Formula, Space group, Method, Average volume per atom [Å³/atom], measured
monoclinic InCrI₆, C2, r2SCAN+U+rVV10, 37.0, -
tetragonal Sc₄Rh₅In, P4/mmm, PET-OMAD-S+D3(BJ) (machine-learned potential), 15.5, -
tetragonal HfTiN₂S, I4mm, SevenNet-0 (machine-learned potential), 18.6, -
orthorhombic C₁₀H₁₀N₄, P2₁2₁2, r2SCAN+rVV10, 8.7, "volume 9.58 Å³/atom (300 K, diffraction)"